DFT results

r2SCAN+rVV10 gives hafnium tritelluride (P2<sub>1</sub>/m) a bare plasma frequency ω<sub>pl</sub> of 3.61 eV, a Fermi-surface rms average of v<sub>F</sub> of 6.90 ×10⁵ m/s, a ρ<sub>0λ</sub> product of 30.0 ×10⁻¹⁶ Ω m², a smallest principal plasma frequency of 0.79 eV, a maximum plasma frequency of 5.77 eV and an electrical resistivity times electron mean free path (ρ·λ) for transport along the best axis of 13.7 ×10⁻¹⁶ Ω m².
HSE06 gives CdAu<sub>2</sub>Br<sub>4</sub> (I-42m) a computed VBM–CBM gap of 1.67 eV.
r²SCAN predicts that Hf<sub>4</sub>AgAu (P4/mmm) has an unscreened free-carrier plasma energy ħω_p of 3.64 eV, a minimum unscreened plasma energy over polarizations of 3.13 eV, a first (lowest) plasmon energy of 13.52 eV, an opaque-surface solar absorptance α<sub>sol</sub> of 45 %, a daylight transmission at 10 nm thickness of 23 % and a spectral extent of optical hyperbolicity of 0.00 eV.
PBEsol predicts that BaSrCuO<sub>3</sub> (Pmmm) (1/1 superlattice) (remark: doubtful) has a total magnetic moment per atom of 0.03 Bohr magnetons per atom.
r²SCAN predicts that K<sub>2</sub>RaIrO<sub>4</sub> (I-4m2) has an electron DOS mass m<sub>de</sub> of 6.4 m₀, an effective DOS N<sub>c</sub> (T = 300 K) of 4.1e+20 per cm³, a ΔE to next CB (same spin) of 0.00 eV, a hole effective mass of 7.5 m₀, a hole density-of-states effective mass of 5.9 m₀ and a valence-band effective DOS at 300 K of 3.6e+20 per cm³.
r²SCAN gives a (01-12)-oriented V<sub>3</sub>Cr<sub>3</sub>Ga<sub>2</sub> surface (R32) (terminated by a half layer of Ga, with VCr beneath) a γ<sub>surf</sub> of 2.35 J m⁻².
r²SCAN predicts that a (001)-oriented Mg<sub>5</sub>In<sub>5</sub>Ga<sub>2</sub> surface (C2/m) (terminated by a half layer of MgIn<sub>2</sub>, with Mg<sub>2</sub>In beneath) has a γ<sub>surf</sub> of 0.64 J m⁻².
r2SCAN+rVV10 gives BaFeF<sub>5</sub> (P2<sub>1</sub>2<sub>1</sub>2<sub>1</sub>) a maximum local moment m<sub>max</sub> of 3.96 μ_B, a μ_0M_s of 0.00 T and a FM stabilisation energy against the most favourable competing order of -42 meV per magnetic atom.
HSE06, as a correction to r2SCAN+rVV10 gives a (102)-oriented Ag<sub>2</sub>BeSiTe<sub>4</sub> surface (I-4) a surface HSE06-calculated ionization energy (IE) of 5.58 eV and a HSE06 electron affinity of the most stable surface of 3.88 eV.
HSE06 predicts that interstitial H in YIn3S6 (P21/m) has an ε(+1/0) − E<sub>v</sub> of 1.98 eV and an E<sub>c</sub> − ε(+1/0) of 0.00 eV.
PBEsol gives CoNiZnO<sub>4</sub> (Imma) (P = 2.5 GPa) an a of 5.641 Å, a b of 5.670 Å, a cell parameter along the c axis of 8.227 Å, a ρ of 6.234 g/cm^3, an average nearest-neighbor distance of 1.893 Å and a minimum first-shell coordination distance d<sub>min</sub> of Ni of 1.908 Å.
r2SCAN + SOC gives conduction-band electrons in InP<sub>5</sub> (Pmc2<sub>1</sub>) (remark: The undoped crystal's own electrons and holes change the coefficient by 10 μV/K or more up to 10¹⁸ per cm³ at 600 K and up to 10¹⁹ at 900 K, and the second set's often at heavier doping and lower temperature too. Those values hang on the gap, and on giving electrons and holes the same relaxation time. r2SCAN usually makes a gap too narrow. HSE06 gives these bands a gap of 0.90 eV) a thermopower S with 1e+18 carriers/cm³ at 300 K of -457 μV K⁻¹, a thermopower S with 1e+19 carriers/cm³ at 300 K of -264 μV K⁻¹, a thermopower S with 1e+20 carriers/cm³ at 300 K of -103 μV K⁻¹ and a thermopower S with 1e+21 carriers/cm³ at 300 K of -61 μV K⁻¹.
r²SCAN gives Ni<sub>2</sub>PdSi<sub>4</sub> (R-3m) (remark: metallic, and in good metals electrons carry most of the heat) a K/G of 2.41, a speed of sound (longitudinal) of 6.70 km s⁻¹, a transverse acoustic velocity of 3.46 km s⁻¹, a mean sound speed of 3.88 km s⁻¹, a Debye temperature T<sub>D</sub> of 484 K and a minimum lattice thermal conductivity κ<sub>min</sub> of 1.3 W/(m K).
r²SCAN gives Sr<sub>3</sub>Ca<sub>12</sub>La (P4/mmm) a volume per atom of 45.5 Å^3/atom.
LDA gives ZnWN2 (P63/mmc) a computed VBM–CBM gap of 0.23 eV.
r2SCAN+rVV10 gives magnesium thiochromite (P-3m1) a principal component of the electric field gradient at the magnesium site of -0.47 ×10²¹ V/m², a (V<sub>xx</sub> − V<sub>yy</sub>)/V<sub>zz</sub> at the Mg site of 0.00, an absolute value of eQV_zz/h at the magnesium nucleus of 2.24 MHz, a maximum magnesium nuclear quadrupole resonance (NQR) frequency of 0.672 MHz, a principal component of the electric field gradient at the chromium site of -0.36 ×10²¹ V/m² and a (V<sub>xx</sub> − V<sub>yy</sub>)/V<sub>zz</sub> at the Cr site of 0.00.
HSE12s gives gallium-site zinc (Zn<sub>Ga</sub>) (next to 1 P and 3 Sb) in InGa<sub>3</sub>P<sub>3</sub>Sb (P3m1) (site fraction 1/12) (remark: doubtful) a total spin moment per cell of 0.000 μ_B and a max. atomic spin moment m<sub>s</sub> of 0.000 μ_B.
r2SCAN with HSE06 band edges gives tin on the cadmium site (Sn<sub>Cd</sub>) in Cd<sub>2</sub>SnSiP<sub>4</sub> (I-4) (2a position with (x, y, z) = (0, 0, 0)) a number of unpaired electrons (q = +2) of 0.00, a number of unpaired electrons (q = +1) of 1 and a number of unpaired electrons (q = 0) of 0.00.
r2SCAN+rVV10 predicts that Ag<sub>2</sub>WSe<sub>4</sub> (I-42m) has a principal component of the electric field gradient at the silver site of -4.71 ×10²¹ V/m², a (V<sub>xx</sub> − V<sub>yy</sub>)/V<sub>zz</sub> at the Ag site of 0.13, a principal component of the electric field gradient at the tungsten site of -9.61 ×10²¹ V/m², a (V<sub>xx</sub> − V<sub>yy</sub>)/V<sub>zz</sub> at the W site of 0.00, a principal component of the electric field gradient at the selenium site of -8.57 ×10²¹ V/m² and a (V<sub>xx</sub> − V<sub>yy</sub>)/V<sub>zz</sub> at the Se site of 0.36.
r²SCAN predicts that L12 trinickel aluminide (-2% (001) biaxial strain) has an electronic DOS in a window of about ±0.2 eV centered on the Fermi energy of 0.592 states/eV per atom, a Fermi-surface average of v<sub>F</sub> of 3.088 10⁵ m/s, a degree of spin polarisation around E<sub>F</sub> of -63.99 %, a max. atomic spin moment m<sub>s</sub> of 0.331 μ_B, a strain energy of 7.304 meV per atom and a mean in-plane normal stress in the tension-positive convention of -5.500 GPa. In the lab, unstrained Ni3Al (cubic Cu3Au type (L1_2), Pm-3m) shows an ordered moment of 0.075 μB (for Ni, magnetisation).
HSE06 predicts that a configurationally random alloy of Ni<sub>0.25</sub>Zn<sub>0.75</sub>CO<sub>3</sub> (R-3c) has a computed VBM–CBM gap of 5.36 eV.
BEEF-vdW predicts that Fr<sub>2</sub>TiCl<sub>6</sub> (Fm-3m) has a volume per atom of 34.9 Å^3/atom.
r²SCAN gives a freestanding sheet of Zr<sub>2</sub>S<sub>3</sub>Se an effective mass of electrons of 0.49 m₀.
r²SCAN gives TaMnNi2 (P4/mmm) an elastic stiffness C11 of 267 GPa, an elastic stiffness C12 of 171 GPa, an elastic stiffness C13 of 149 GPa, an elastic stiffness C33 of 350 GPa, an elastic stiffness C44 of 139 GPa and an elastic stiffness C66 of 142 GPa.